Computed values

Q: What does HSE06 give for monoclinic InCoBa<sub>2</sub>O<sub>5</sub> (space group P2<sub>1</sub>)?
A: The largest sphere-integrated Co moment magnitude is 2.78 Bohr magnetons and the largest sphere-integrated O moment magnitude is 0.33 Bohr magnetons.

Task: estimate the HSE06 result for monoclinic CdSbP (space group C2) (uniaxial [100] strain of +1%).
Answer: cell volume per atom 27.0 Å3/atom

Task: estimate the N12 result for Ba2CaSe3 (space group P-3m1).
Answer: static dielectric constant ε<sub>0</sub> 14.5

Task: estimate the MS-B86bl result for fcc Fe (uniaxial [110] strain of -1%).
Answer: cell volume per atom 12.1 Å3/atom
When unstrained Fe (Fm-3m) is measured, the volume is 11.89 Å³/atom (diffraction).

Q: What does HSE06 + SOC give for conduction electrons in orthorhombic TiLaO<sub>2</sub>N (space group I2<sub>1</sub>2<sub>1</sub>2<sub>1</sub>)?
A: The Seebeck coefficient α for a doping density of 1e+18/cm³ at 900 K is -711 μV/K, the Seebeck coefficient α for a doping density of 1e+19/cm³ at 900 K is -513 μV/K, the Seebeck coefficient α for a doping density of 1e+20/cm³ at 900 K is -321 μV/K and the Seebeck coefficient α for a doping density of 1e+21/cm³ at 900 K is -157 μV/K.

Task: estimate the r²SCAN result for tetragonal AlCu<sub>3</sub>Ca<sub>2</sub>Si<sub>4</sub> (space group P-4m2).
Answer: average interband contribution to Im(ε) in the 800–2500 nm range 16

Q: What does MS0 give for tetragonal FeLiO<sub>2</sub> (space group I4<sub>1</sub>/amd) (parallel spin configuration) (remark: doubtful)?
A: The total magnetic moment per atom is 0.78 μB per atom.

Task: estimate the HSE06 result for a substitutional Bi impurity at the Sn site (site 1 of 3) in orthorhombic Sn<sub>5</sub>Pd (space group Fmmm) (1 out of 20).
Answer: ΔE<sub>sub</sub> -0.06 eV

Task: estimate the rev-vdW-DF2 result for a substitutional Nb impurity at the vanadium site in cubic Mo<sub>3</sub>V (space group Fm-3m) (1 out of 8).
Answer: density of states within about 0.4 eV of the Fermi energy 0.571 states/eV per atom

Q: What does r²SCAN give for tetragonal AuCuZr<sub>2</sub> (space group P4mm)?
A: The elastic stiffness constant C<sub>11</sub> is 180 GPa, the elastic stiffness constant C<sub>12</sub> is 94.6 GPa, the elastic stiffness constant C<sub>13</sub> is 109 GPa, the elastic stiffness constant C<sub>33</sub> is 193 GPa, the elastic stiffness constant C<sub>44</sub> is 65.6 GPa and the elastic stiffness constant C<sub>66</sub> is 66.3 GPa.

Q: What does r²SCAN give for orthorhombic ordered Ta<sub>0.5</sub>Nb<sub>0.5</sub>N (space group Pmm2)?
A: The heat of formation is -1.34 eV per atom.

Q: What does r2SCAN+U give for orthorhombic CoCu<sub>2</sub>LaBa<sub>2</sub>O<sub>7</sub> (space group Pmmm)?
A: The band gap pressure coefficient is -12.6 meV/GPa, the calculated band gap volume deformation potential is 1.47 eV, the calculated logarithmic volume derivative of the minimum direct bandgap is -1.84 eV, the fractional change in magnetic moment per fractional change in volume is 0.10 and the hydrostatic bulk modulus is 116 GPa.

Q: What does r²SCAN give for tetragonal Ga<sub>2</sub>Ir<sub>2</sub>Na (space group P4/mbm)?
A: The maximum ρλ over the transport axes is 23.6 ×10⁻¹⁶ Ω m².

Q: What does HSE06+D3 give for orthorhombic Ga<sub>2</sub>Te<sub>5</sub> (space group Cmc2<sub>1</sub>)?
A: The longest Ga–X distance (X = first-shell neighbor) is 2.688 Å.

Task: estimate the r²SCAN result for orthorhombic WTaGe (space group Ima2).
Answer: total magnetic moment per atom 0.00 μB per atom

Q: What does r2SCAN+rVV10 give for rhombohedral Ac<sub>2</sub>SiI<sub>2</sub> (space group R-3m) (for T = 600 K)?
A: The κ<sub>L</sub> is 1.3 W/m·K, the lattice thermal conductivity κ<sub>l</sub> in the absence of isotopic disorder is 1.3 W/m·K, the phonon thermal conductivity for a grain size of 100 nm is 1.0 W/m·K, the phonon thermal diffusivity D<sub>ph</sub> is 1.3 mm²/s, the constant-volume volumetric heat capacity ρc_v is 1.00 MJ/(m³ K) and the heat-capacity-weighted anharmonic linewidth (% of frequency) is 4.9.

Task: estimate the r²SCAN result for monoclinic PtCa<sub>2</sub>Ge<sub>3</sub> (space group Cm).
Answer: partial DOS of Ca 3d states at E<sub>F</sub> per eV and Ca atom 0.15, partial DOS of Pt 5d states at E<sub>F</sub> per eV and Pt atom 0.17, partial DOS of Ge 4s states at E<sub>F</sub> per eV and Ge atom 0.037 and partial DOS of Ge 4p states at E<sub>F</sub> per eV and Ge atom 0.25

Task: estimate the r²SCAN result for Li2CaNpSe4 (space group P2/m).
Answer: cell volume per atom 23.7 Å3/atom

Q: What does r²SCAN give for tetragonal Mn<sub>4</sub>PrRbP<sub>4</sub> (space group P4/mmm)?
A: The cell volume per atom is 20.4 Å3/atom.

Q: What does r²SCAN give for orthorhombic Ga<sub>3</sub>ZnCa<sub>4</sub> (space group Pmm2)?
A: The small-sphere absorption in water over the 400–700 nm range is 29 μm²/μm³ and the small-sphere absorption in water over the 700–1350 nm range is 5.0 μm²/μm³.

Task: estimate the PBEsol result for CdNbO3 (space group R-3m) (on the lattice of CuNbO3) (remark: doubtful: a control may not isolate what it is meant to, or may not be quite as described).
Answer: mean NN distance 2.018 Å and Cd-site bond length averaged over the 3 nearest neighbours 2.448 Å

Task: estimate the r2SCAN+rVV10 result for triclinic C<sub>10</sub>H<sub>6</sub>BrNO<sub>2</sub> (space group P-1).
Answer: shear modulus 5.4 GPa, Young's modulus 14.1 GPa, Poisson coefficient 0.32, volumetric mass density 1.84 g/cm3, hydrostatic bulk modulus 11.5 GPa and A<sub>U</sub> 7.4

Q: What does r²SCAN give for tetragonal CuNi<sub>2</sub>Ti<sub>2</sub> (space group P4/mbm)?
A: The small-sphere absorption in water over the 400–700 nm range is 11 μm²/μm³ and the small-sphere absorption in water over the 700–1350 nm range is 5.2 μm²/μm³.

Q: What does r²SCAN give for RhAs2O6 (space group C2/m)?
A: The Rh 4d orbital occupancy per atom is 7.6, the occupied Rh 4d band centre relative to the VBM is -1.64 eV, the As 4s orbital occupancy per atom is 0.7, the occupied As 4s band centre relative to the VBM is -12.00 eV, the As 4p orbital occupancy per atom is 1.2 and the occupied As 4p band centre relative to the VBM is -7.90 eV.

Q: What does r²SCAN give for monoclinic Ag<sub>6</sub>PtPd<sub>2</sub> (space group C2/m)?
A: The bare Drude plasma energy is 5.41 eV, the unscreened plasma energy (minimum over polarisation directions) is 4.89 eV, the −ε<sub>1</sub>/ε<sub>2</sub> at 633 nm is 0.44, the solar-weighted absorptance of an optically thick sample is 34 %, the luminous transmittance of a 10 nm thick film is 31 % and the energy width ΔE of the hyperbolic window is 0.00 eV.

Task: estimate the PBEsol result for a film, in (10-10) orientation, of Al<sub>3</sub>CoLa<sub>3</sub>Si<sub>2</sub> (approximately 12 Å thick, indexed in the ordered unit cell, with Sc on the outermost La sites).
Answer: mean NN distance 2.619 Å, distance between the outermost atomic planes 10.16 Å and nearest-neighbor distance between a substituted site and the rest of the film 2.574 Å

Task: estimate the r²SCAN result for TmCuSi (space group P63/mmc).
Answer: partial DOS of Tm 5d states at E<sub>F</sub> per eV and Tm atom 0.65, partial DOS of Cu 3d states at E<sub>F</sub> per eV and Cu atom 0.078 and partial DOS of Si 3p states at E<sub>F</sub> per eV and Si atom 0.16

Q: What does r2SCAN+rVV10 give for CsRuH2Cl8 (space group C2/m)?
A: The average QTAIM atomic volume of Cs is 37.5 Å^3, the average QTAIM atomic volume of Ru is 11.8 Å^3, the average QTAIM atomic volume of H is 3.4 Å^3 and the average QTAIM atomic volume of Cl is 30.3 Å^3.

Q: What does r²SCAN give for LaZn2In (space group Cmcm)?
A: The distance between nearest zinc atoms is 2.53 Å, the d<sub>NN</sub>(Zn–In) is 2.88 Å and the d<sub>NN</sub>(La–Zn) is 3.18 Å.

Q: What does PBEsol give for monoclinic Pb<sub>8</sub>AgCuAu<sub>2</sub>Ni<sub>4</sub> (space group C2/m)?
A: The cell volume per atom is 20.7 Å3/atom.

Task: estimate the r2SCAN+rVV10 result for anorpiment (As<sub>2</sub>S<sub>3</sub>) (for T = 300 K).
Answer: upper cut-off frequency enclosing 50% of the integrated spectral thermal conductivity κ(ω) for 100 nm grains 38 cm-1 and upper cut-off frequency enclosing 90% of the integrated spectral thermal conductivity κ(ω) for 100 nm grains 151 cm-1

Q: What does HSE06 give for a substitutional P impurity at the Si site in high-BaSi<sub>2</sub>O<sub>5</sub> (8f site at (0.07, 0.11, 0.77))?
A: The charge-state transition level (-/+) referenced to the VBM is 5.08 eV and the charge-state transition level (-/+) under the CBM is 1.49 eV.